Calculated properties

As measured, RuSe2 (Pa-3) has a = 5.93 Å (C2 (pyrite type), diffraction) and a density of 8.25 g/cm³ (pyrite). Within PBE+D3(BJ), RuSe2 (space group Pa-3, no. 205) is found to have a lattice parameter along the a axis of 5.937 Å, a theoretical density of 8.219 g/cm³, an average distance from each atom to its closest neighbor of 2.469 Å and a minimum pair distance r_min around Ru sites of 2.469 Å.

Within PBEsol, Heusler ScPd2In (space group Fm-3m) is found to have a lattice parameter along the a axis of 6.486 Å, a theoretical density of 9.072 g/cm³ and an average distance from each atom to its closest neighbor of 2.808 Å.

SnSi3 (space group Fmm2) (-0.5% biaxial strain in the (001) plane) was studied in r2SCAN, where its lattice parameter along the a axis equals 4.004 Å, its lattice parameter b equals 9.592 Å, its unit-cell edge length c equals 10.22 Å, its theoretical density equals 3.436 g/cm³, its average distance from each atom to its closest neighbor equals 2.414 Å and its shortest Si nearest-neighbour distance equals 2.370 Å.

When unstrained SrCN2 (R-3m) is measured, a = 3.973, c = 15.028 Å (293 K, diffraction). β-SrCN2 ((0001) plane strained biaxially by -1.6%) was studied in PBEsol, where its lattice parameter along the a axis equals 3.883 Å, its unit-cell edge length c equals 15.23 Å, its theoretical density equals 3.198 g/cm³, its average distance from each atom to its closest neighbor equals 1.575 Å, its shortest Sr nearest-neighbour distance equals 2.592 Å and its first-shell Sr bond distance (max.) equals 2.592 Å.